Simulation summary

La3ScO6 (R-3) by TASK → computed offset of the lowest direct gap above the band gap from the TASK meta-GGA 0.03 eV
LiSbTe2 (P-421m) by SCAN → computed energy separation between the highest filled and lowest empty states 0.000 eV
Pr4Ni3O10 (I4/mmm) by r2SCAN → mean atomic volume 11.8 Å3/atom
Li2Cd3SiSb4 (I-42m) by HSE06 → computed smallest direct band-gap energy Eg,dir 0.79 eV
C54 TiSi2 (Fddd), at 4 GPa by PBE → mean density of states in a window of roughly ±0.2 eV centred on EF 0.366 states/eV per atom
YCl (R-3m), 2D form, 1-layer slab by PBE+D3(BJ) → cleavage energy Ecl 0.24 J/m²
LiNbO3-type ZnTiO3, temperature: 300 by Boltzmann equation in r2SCAN → Tr(κL)/3 at 300 K from DFT (r2SCAN) and the Boltzmann transport equation 5.25 W/mK, minimum over directions of the r2SCAN lattice thermal conductivity (LTC) at 300 K 5.00 W/mK, lattice thermal conductivity anisotropy ratio κ_max/κ_min at 300 K (BTE, r2SCAN) 1.14, mean phonon Γ/ω at 300 K (r2SCAN BTE) 3.4 %, off-diagonal share of the lattice thermal conductivity at 300 K from r2SCAN Boltzmann transport 11 %
HgCd (P4/mmm) by PBEsol with the coupling to phonons → γ 2.80 mJ/(mol K²)
NaMg4Tl4Pb (P4/m) by PBEsol, quasi-harmonic to first order → average linear thermal expansion coefficient at 300 K (PBEsol) 29.1 ppm/K, average Grüneisen parameter at 300 K (PBEsol) 1.81, thermal pressure coefficient αK_T at 300 K (PBEsol) 3.00 MPa/K
FrCsSn2I6 (Fm-3m) by HSE06 → computed smallest direct band-gap energy Eg,dir 0.51 eV
cubic BN, (001) in-plane biaxial strain of -0.5% by PBEsol → K0 397 GPa; vs experiment: unstrained BN (c-BN, F-43m): bulk modulus 377 GPa
PbGeTeO6 (P312) by HSE06 → computed electronic band gap 3.67 eV
LiPt2Al (Fm-3m) by r2SCAN → ρ_calc 13.27 g/cm3, decomposition energy ΔEd (compound minus competing phases) 18 meV per atom, cohesive energy per atom 5.13 eV/atom, total density of states (TDOS) at EF 0.48 per eV per atom
Ce2AlB9 (Cmmm) by r2SCAN → heat of formation -0.56 eV/atom
U4B15 (Amm2) by PBE → heat of formation -0.38 eV/atom
LiNbWO6 (P-421m) by r2SCAN → elastic shear modulus 67 GPa, E 168 GPa
Cs2AgMoCl6 (Fm-3m) by r2SCAN linear response → Curie-Weiss temperature from linear response -19 K
RbCo5In6 (P6/mmm) by r2SCAN → total magnetic moment per atom 0.69 Bohr magnetons per atom
ZnTe (P63/mmc) by PBEsol → ρ_calc 7.010 g/cm3, ⟨dNN⟩ 2.838 Å, a 3.998 Å, unit-cell parameter c 6.603 Å, minimum Zn–neighbor distance d_min 2.838 Å; vs experiment: ZnTe (zincblende, F-43m): density 5.72 g/cm³ (300 K)
LiF (Fm-3m), at 6 GPa by GW (G0W0 from PBE) → computed electronic band gap 14.58 eV; vs experiment: LiF (Fm-3m) at ambient pressure: band gap 13.7 eV (single crystal, optical absorption)
AgPN2 (I-42d) by PBEsol → wavenumber of the lowest-lying optical phonon at the Brillouin zone centre (negative if imaginary) 95.26 1/cm, mean high-frequency relative permittivity 6.181, zero-frequency electronic refractive index (directional average) 2.486, extraordinary minus ordinary refractive index -0.068
RuAgRh2 (P3m1) by SevenNet-0 (machine-learned potential) → K0 216 GPa
δ-GaSe (P63mc), (0001) in-plane biaxial strain of +1.2% by r2SCAN+D3(BJ)-ATM (remark: without LO-TO splitting) → ω_max(Γ) 305 1/cm; vs experiment: unstrained GaSe (ε, P-6m2): highest zone-centre phonon 308 cm⁻¹ (298 K, A1' mode, Raman)
TlAuTe (P213) by HSE06 → computed smallest direct band-gap energy Eg,dir 1.36 eV
Ti4WSi3 (I4/mcm) by r2SCAN → total magnetic moment per atom 0.00 Bohr magnetons per atom
α-quartz SiO2 (P3121), +3.6% uniaxial strain along [0001] by PBEsol+D3 → mean atomic volume 11.8 Å3/atom; vs experiment: unstrained SiO2 (P3121): volume 12.58 Å³/atom (diffraction)
AgBiS2 (R-3m) by LDA (remark: doubtful: it includes the strain energy of another functional's geometry) → heat of formation -0.32 eV/atom; vs experiment: AgBiS2 (phase not stated): formation enthalpy -118.6 kJ/mol (298 K, EMF)
Zr2HfCN2 (I4/mmm) by PET-OMAD-S (machine-learned potential) → mean atomic volume 11.9 Å3/atom
Zr2B2H3 (R-3m) by PBE → mean atomic volume 8.3 Å3/atom
SrZnBi2 (I4/mmm) by r2SCAN → mean atomic volume 30.0 Å3/atom
Cs2HgZrF6 (Fm-3m) by r2SCAN → computed smallest direct band-gap energy Eg,dir 4.52 eV
CoNiSi (P63/mmc), double counting: fixed, kelvin: 600 by PBEsol+DMFT at 600 K with a fixed double counting → magnetic-ion share of the DMFT DOS at the gap edge where that share is smaller (0 if gapless or if a wide band sets the gap) 0.0 %